crystal & symmetry & method & result & measured \\
\hline
Ba4PdSn & #15 & r2SCAN meta-GGA & convex hull distance ΔE_hull 86 meV/atom; cohesive energy per atom 3.11 eV atom⁻¹; total density of states (TDOS) at E_F 0.67 per eV per atom; bare Sommerfeld coefficient 9.54 mJ/(mol K²); ρ 4.84 g/cm3; spin-orbit-corrected formation energy per atom -0.524 eV atom⁻¹ & - \\
L21 Au2HfIn & - & r2SCAN meta-GGA & convex hull distance ΔE_hull 66 meV/atom; cohesive energy per atom 4.34 eV atom⁻¹; total density of states (TDOS) at E_F 0.27 per eV per atom; bare Sommerfeld coefficient 2.56 mJ/(mol K²); ρ 14.93 g/cm3; spin-orbit-corrected formation energy per atom -0.457 eV atom⁻¹ & - \\
AgGa3Al & P63mc & r2SCAN meta-GGA & convex hull distance ΔE_hull 99 meV/atom; cohesive energy per atom 2.91 eV atom⁻¹; total density of states (TDOS) at E_F 0.32 per eV per atom; bare Sommerfeld coefficient 3.80 mJ/(mol K²); ρ 6.72 g/cm3 & - \\
BC3La3 & #63 & r2SCAN meta-GGA & convex hull distance ΔE_hull 37 meV/atom; cohesive energy per atom 6.19 eV atom⁻¹; total density of states (TDOS) at E_F 0.04 per eV per atom; bare Sommerfeld coefficient 0.70 mJ/(mol K²); ρ 5.96 g/cm3 & - \\
ordered Ba0.75Sr0.25 & #123 & r2SCAN meta-GGA & convex hull distance ΔE_hull 0.0 meV/atom; cohesive energy per atom 2.00 eV atom⁻¹; total density of states (TDOS) at E_F 0.69 per eV per atom; bare Sommerfeld coefficient 1.64 mJ/(mol K²); ρ 3.19 g/cm3 & - \\
Si6Ta2W & #21 & r2SCAN meta-GGA & convex hull distance ΔE_hull 30 meV/atom; cohesive energy per atom 6.15 eV atom⁻¹; total density of states (TDOS) at E_F 0.25 per eV per atom; bare Sommerfeld coefficient 5.40 mJ/(mol K²); ρ 9.39 g/cm3; spin-orbit-corrected formation energy per atom -0.371 eV atom⁻¹ & - \\
Cu3GaGe4La2 & #115 & r2SCAN meta-GGA & convex hull distance ΔE_hull 24 meV/atom; cohesive energy per atom 4.35 eV atom⁻¹; total density of states (TDOS) at E_F 0.20 per eV per atom; bare Sommerfeld coefficient 4.8 mJ/(mol K²); ρ 7.40 g/cm3 & - \\
CoInSb & #216 & r2SCAN meta-GGA & convex hull distance ΔE_hull 196 meV/atom; cohesive energy per atom 3.19 eV atom⁻¹; total density of states (TDOS) at E_F 0.58 per eV per atom; bare Sommerfeld coefficient 4.08 mJ/(mol K²); ρ 8.37 g/cm3; spin-orbit-corrected formation energy per atom 0.029 eV atom⁻¹ & - \\
InLaPt & #189 & r2SCAN meta-GGA & convex hull distance ΔE_hull 0.0 meV/atom; cohesive energy per atom 5.11 eV atom⁻¹; total density of states (TDOS) at E_F 0.79 per eV per atom; bare Sommerfeld coefficient 5.58 mJ/(mol K²); ρ 10.35 g/cm3; spin-orbit-corrected formation energy per atom -1.089 eV atom⁻¹ & Sommerfeld coefficient = 7.35 mJ/(mol K²) (at a low temperature, from the heat capacity, on a polycrystal) \\
Nd3S4 & I-43d & r2SCAN meta-GGA & convex hull distance ΔE_hull 39 meV/atom; total density of states (TDOS) at E_F 0.69 per eV per atom; bare Sommerfeld coefficient 11.34 mJ/(mol K²); ρ 5.88 g/cm3 & density = 5.91 g/cm³ (pycnometry) \\
Mg2ScSn3 & #65 & r2SCAN meta-GGA & convex hull distance ΔE_hull 81 meV/atom; cohesive energy per atom 3.16 eV atom⁻¹; total density of states (TDOS) at E_F 0.43 per eV per atom; bare Sommerfeld coefficient 6.12 mJ/(mol K²); ρ 5.44 g/cm3; spin-orbit-corrected formation energy per atom -0.286 eV atom⁻¹ & - \\
YbCoGeH & P4/nmm & r2SCAN meta-GGA & convex hull distance ΔE_hull 0.0 meV/atom; cohesive energy per atom 3.83 eV atom⁻¹; total density of states (TDOS) at E_F 1.07 per eV per atom; bare Sommerfeld coefficient 10.12 mJ/(mol K²); ρ 9.17 g/cm3; spin-orbit-corrected formation energy per atom -0.605 eV atom⁻¹ & - \\
Ir9Nb2Ti & #123 & r2SCAN meta-GGA & convex hull distance ΔE_hull 0.0 meV/atom; cohesive energy per atom 7.53 eV atom⁻¹; total density of states (TDOS) at E_F 0.42 per eV per atom; bare Sommerfeld coefficient 11.8 mJ/(mol K²); ρ 18.56 g/cm3; spin-orbit-corrected formation energy per atom -0.713 eV atom⁻¹ & - \\
CrIr2Ni5 & #55 & r2SCAN meta-GGA & convex hull distance ΔE_hull 100 meV/atom; cohesive energy per atom 5.12 eV atom⁻¹; total density of states (TDOS) at E_F 1.08 per eV per atom; bare Sommerfeld coefficient 20.32 mJ/(mol K²); ρ 12.69 g/cm3; spin-orbit-corrected formation energy per atom -0.001 eV atom⁻¹ & - \\
AgRh2Zn3 & #65 & r2SCAN meta-GGA & convex hull distance ΔE_hull 0.0 meV/atom; cohesive energy per atom 3.40 eV atom⁻¹; total density of states (TDOS) at E_F 0.14 per eV per atom; bare Sommerfeld coefficient 1.98 mJ/(mol K²); ρ 10.16 g/cm3 & - \\
Pd3ScSn & #63 & r2SCAN meta-GGA & convex hull distance ΔE_hull 4 meV/atom; cohesive energy per atom 4.72 eV atom⁻¹; total density of states (TDOS) at E_F 0.42 per eV per atom; bare Sommerfeld coefficient 5.00 mJ/(mol K²); ρ 9.49 g/cm3; spin-orbit-corrected formation energy per atom -0.801 eV atom⁻¹ & - \\
ordered CoGa0.25Al0.75 & #47 & r2SCAN meta-GGA & convex hull distance ΔE_hull 0.0 meV/atom; cohesive energy per atom 4.52 eV atom⁻¹; total density of states (TDOS) at E_F 0.19 per eV per atom; bare Sommerfeld coefficient 0.90 mJ/(mol K²); ρ 7.01 g/cm3 & - \\
Ag2Ca3Sn3 & #63 & r2SCAN meta-GGA & convex hull distance ΔE_hull 29 meV/atom; cohesive energy per atom 3.30 eV atom⁻¹; total density of states (TDOS) at E_F 0.38 per eV per atom; bare Sommerfeld coefficient 7.12 mJ/(mol K²); ρ 5.49 g/cm3; spin-orbit-corrected formation energy per atom -0.585 eV atom⁻¹ & - \\
PuTe6Th & #38 & r²SCAN+rVV10 & convex hull distance ΔE_hull 12 meV/atom; cohesive energy per atom 4.17 eV atom⁻¹; total density of states (TDOS) at E_F 0.35 per eV per atom; bare Sommerfeld coefficient 6.56 mJ/(mol K²); ρ 8.26 g/cm3; spin-orbit-corrected formation energy per atom -1.025 eV atom⁻¹ & - \\
HfPdAs & I4/mmm & r2SCAN meta-GGA & convex hull distance ΔE_hull 107 meV/atom; cohesive energy per atom 5.28 eV atom⁻¹; total density of states (TDOS) at E_F 0.36 per eV per atom; bare Sommerfeld coefficient 2.52 mJ/(mol K²); ρ 11.65 g/cm3; spin-orbit-corrected formation energy per atom -0.829 eV atom⁻¹ & - \\
CuPd9Y2 & #123 & r2SCAN meta-GGA & convex hull distance ΔE_hull 32 meV/atom; cohesive energy per atom 4.67 eV atom⁻¹; total density of states (TDOS) at E_F 0.90 per eV per atom; bare Sommerfeld coefficient 25.6 mJ/(mol K²); ρ 10.23 g/cm3 & - \\
ordered Sr1.5Ca0.5Ni & #12 & r²SCAN+rVV10 & convex hull distance ΔE_hull 62 meV/atom; cohesive energy per atom 2.97 eV atom⁻¹; total density of states (TDOS) at E_F 0.54 per eV per atom; bare Sommerfeld coefficient 3.84 mJ/(mol K²); ρ 3.39 g/cm3 & - \\
Y10Si3Sb3 & P-62m & r2SCAN meta-GGA & convex hull distance ΔE_hull 33 meV/atom; cohesive energy per atom 4.85 eV atom⁻¹; total density of states (TDOS) at E_F 0.62 per eV per atom; bare Sommerfeld coefficient 23.2 mJ/(mol K²); ρ 5.30 g/cm3; spin-orbit-corrected formation energy per atom -0.924 eV atom⁻¹ & - \\
Hg3Se2Tl & #12 & r²SCAN+rVV10 & convex hull distance ΔE_hull 46 meV/atom; cohesive energy per atom 1.87 eV atom⁻¹; total density of states (TDOS) at E_F 0.003 per eV per atom; bare Sommerfeld coefficient 0.048 mJ/(mol K²); ρ 9.70 g/cm3; spin-orbit-corrected formation energy per atom -0.187 eV atom⁻¹ & - \\
GdLiPt4 & #216 & r2SCAN meta-GGA & convex hull distance ΔE_hull 0.0 meV/atom; cohesive energy per atom 5.65 eV atom⁻¹; total density of states (TDOS) at E_F 0.75 per eV per atom; bare Sommerfeld coefficient 10.62 mJ/(mol K²); ρ 14.7 g/cm3; spin-orbit-corrected formation energy per atom -0.910 eV atom⁻¹ & - \\
LaRu6Ge3Si & P-6m2 & r2SCAN meta-GGA & convex hull distance ΔE_hull 84 meV/atom; cohesive energy per atom 5.70 eV atom⁻¹; total density of states (TDOS) at E_F 0.70 per eV per atom; bare Sommerfeld coefficient 18.3 mJ/(mol K²); ρ 9.63 g/cm3 & - \\
TaNbNiP & P21/m & r2SCAN meta-GGA & convex hull distance ΔE_hull 37 meV/atom; cohesive energy per atom 6.38 eV atom⁻¹; total density of states (TDOS) at E_F 0.49 per eV per atom; bare Sommerfeld coefficient 4.60 mJ/(mol K²); ρ 10.52 g/cm3; spin-orbit-corrected formation energy per atom -0.769 eV atom⁻¹ & - \\
MnFe4Zn & P-3m1 & r2SCAN meta-GGA & convex hull distance ΔE_hull 88 meV/atom; cohesive energy per atom 3.84 eV atom⁻¹; total density of states (TDOS) at E_F 0.61 per eV per atom; bare Sommerfeld coefficient 8.64 mJ/(mol K²); ρ 7.71 g/cm3 & - \\
Ga3MoTi2 & #65 & r2SCAN meta-GGA & convex hull distance ΔE_hull 45 meV/atom; cohesive energy per atom 4.33 eV atom⁻¹; total density of states (TDOS) at E_F 0.32 per eV per atom; bare Sommerfeld coefficient 4.44 mJ/(mol K²); ρ 7.20 g/cm3 & - \\
GeNbSc & #139 & r2SCAN meta-GGA & convex hull distance ΔE_hull 20 meV/atom; cohesive energy per atom 5.48 eV atom⁻¹; total density of states (TDOS) at E_F 0.74 per eV per atom; bare Sommerfeld coefficient 5.22 mJ/(mol K²); ρ 6.18 g/cm3 & - \\
ordered Hf0.5Ti0.5N & #194 & r2SCAN meta-GGA & convex hull distance ΔE_hull 51 meV/atom; cohesive energy per atom 7.03 eV atom⁻¹; total density of states (TDOS) at E_F 0.03 per eV per atom; bare Sommerfeld coefficient 0.16 mJ/(mol K²); ρ 9.88 g/cm3; spin-orbit-corrected formation energy per atom -1.878 eV atom⁻¹ & - \\
BLu5Si3 & #193 & r2SCAN meta-GGA & convex hull distance ΔE_hull 157 meV/atom; cohesive energy per atom 5.27 eV atom⁻¹; total density of states (TDOS) at E_F 0.67 per eV per atom; bare Sommerfeld coefficient 14.31 mJ/(mol K²); ρ 8.85 g/cm3 & - \\